ordered Ga₀.₅Al₀.₅Sb (#160); PET-OMAD-S (machine-learned potential); entropy (298.15 K) 71.52 J/(mol K)
NbMo₃ (#123); PET-OMAD-S (machine-learned potential); entropy (298.15 K) 115.68 J/(mol K)
molybdenum phosphide (MoP) (#187); PET-OMAD-S (machine-learned potential); entropy (298.15 K) 42.00 J/(mol K)
magnesium tin nitride (MgSnN₂) (#156); PET-OMAD-S (machine-learned potential); entropy (298.15 K) 73.40 J/(mol K)
BaAg2S2 (P-3m1); PET-OMAD-S (machine-learned potential); entropy (298.15 K) 212.20 J/(mol K)
hexagonal potassium antimonide (K3Sb); PET-OMAD-S (machine-learned potential); entropy (298.15 K) 205.40 J/(mol K)
ordered Ba₀.₅Sr₀.₅AgP (#164); r²SCAN; entropy (298.15 K) 117.63 J/(mol K)
ordered AlAs₀.₂₅Sb₀.₇₅ (#156); GGA-PBEsol; entropy (298.15 K) 64.86 J/(mol K)
CuSiPS (R3m); GGA-PBEsol; entropy (298.15 K) 96.04 J/(mol K)
ScAgTe2 (P-3m1); PET-OMAD-S (machine-learned potential); entropy (298.15 K) 177.36 J/(mol K)
gallium arsenide (GaAs) (#194); GGA-PBEsol; entropy (298.15 K) 84.28 J/(mol K); vs lab value: Ga0.5As0.5 (alloy, F-43m): standard entropy = 32.09 J/(mol K) (298 K, handbook value)
tungsten digermanide (WGe₂) (#139); PET-OMAD-S (machine-learned potential); entropy (298.15 K) 93.00 J/(mol K)